r2SCAN meta-GGA run on Zr3NiS in #62 finished: plasma energy ħω_p = 2.65 eV, √⟨v_F²⟩ = 2.60 ×10⁵ m/s, ρ0λ product = 19.1 ×10⁻¹⁶ Ω m², minimum plasma frequency = 1.51 eV, ħω_p (max) = 3.72 eV, ρ × λ (best axis) = 10.4 ×10⁻¹⁶ Ω m²
DFT (PBEsol) run on K2PbSSe in #11 finished: CBM effective mass = 0.44 mₑ
r²SCAN+rVV10 with HSE06 band edges run on fcc Ag(100)/tetragonal Cs2HgO2(001) Schottky contact (remark: this method failed a lab check: a barrier's change between two metals on one substrate) finished: n-type Schottky barrier = 2.61 eV, p-type Schottky barrier = 0.802 eV
DFT (PBEsol) run on ordered Cd0.75Zn0.25O in #31, S on the O site (site 2 of 3), site fraction 1/16 finished: theoretical HOMO-LUMO energy gap ΔEHL = 0.000 eV
r²SCAN+rVV10 run on melt-quenched amorphous Te0.42Ge0.4Se0.18 (remark: a learned potential made the glass; its conductivities tend to be high) finished: k_min(300 K) in the Cahill-Pohl model = 0.28 W/(m·K), high-temperature amorphous limit of thermal conductivity (Cahill–Pohl) = 0.28 W/(m·K), compressional wave velocity = 2.40 km s⁻¹, transverse acoustic velocity = 1.32 km s⁻¹
r2SCAN meta-GGA run on V3Fe2Ru2 in R-3m finished: site-resolved magnetic moment (Fe) = 2.67 μB, site-resolved magnetic moment (Ru) = 0.32 μB
HSE06 + spin-orbit coupling run on junction between Al0.1875Ga0.8125As and Ge on Ge(110) finished: ΔEv (Al0.1875Ga0.8125As relative to Ge) = -0.720 eV, theoretical energy gap of Al0.1875Ga0.8125As = 1.536 eV, theoretical energy gap of Ge = 0.716 eV
r2SCAN meta-GGA run on Mn2Fe3Zn in P4/mmm finished: size of the Zn NMR quadrupolar coupling CQ = 9.30 MHz, highest nuclear quadrupole resonance frequency of zinc = 2.79 MHz
PBE0 run on bixbyite indium oxide, Si on the In site complexed with Ti on the In site finished: E_bind (Si(In)⁺ + Ti(In)⁺ ⇌ (Si(In)-Ti(In))²⁺, isolated defects minus complex) = 0.15 eV
r2SCAN meta-GGA run on HfZr2TiCu2 in P4mm finished: B0 = 121 GPa
r2SCAN meta-GGA run on BaMoCoP2 in I-4m2 finished: (ρλ)_max (worst transport axis) = 70.7 ×10⁻¹⁶ Ω m²
r²SCAN+rVV10 with HSE06 band edges run on hafnium disulfide (HfS2) in #194, Al on the Hf site finished: number of unpaired electrons (q = +1) = 0.00, number of unpaired electrons (q = 0) = 1, number of unpaired electrons (q = -1) = 0.00
r²SCAN+SOC run on NbIr in P4/mmm, Sb substituting for Ir, 1 in 16 finished: density of states within about 0.4 eV of the Fermi energy = 0.714 states/eV per atom
r²SCAN+rVV10 run on InTe in R-3m finished: V/N = 36 A^3/atom [measured: InTe (Fm-3m): volume 29.22 Å³/atom (diffraction)]
r2SCAN meta-GGA run on Pt2CuGe in #123 finished: V/N = 14 A^3/atom
r2SCAN meta-GGA run on ScPuO5 in #15 finished: me* at 18° from c = 2.9 mₑ, me*[010] = 3.3 mₑ, conduction-band effective mass 18° off the bc-plane normal = 5.9 mₑ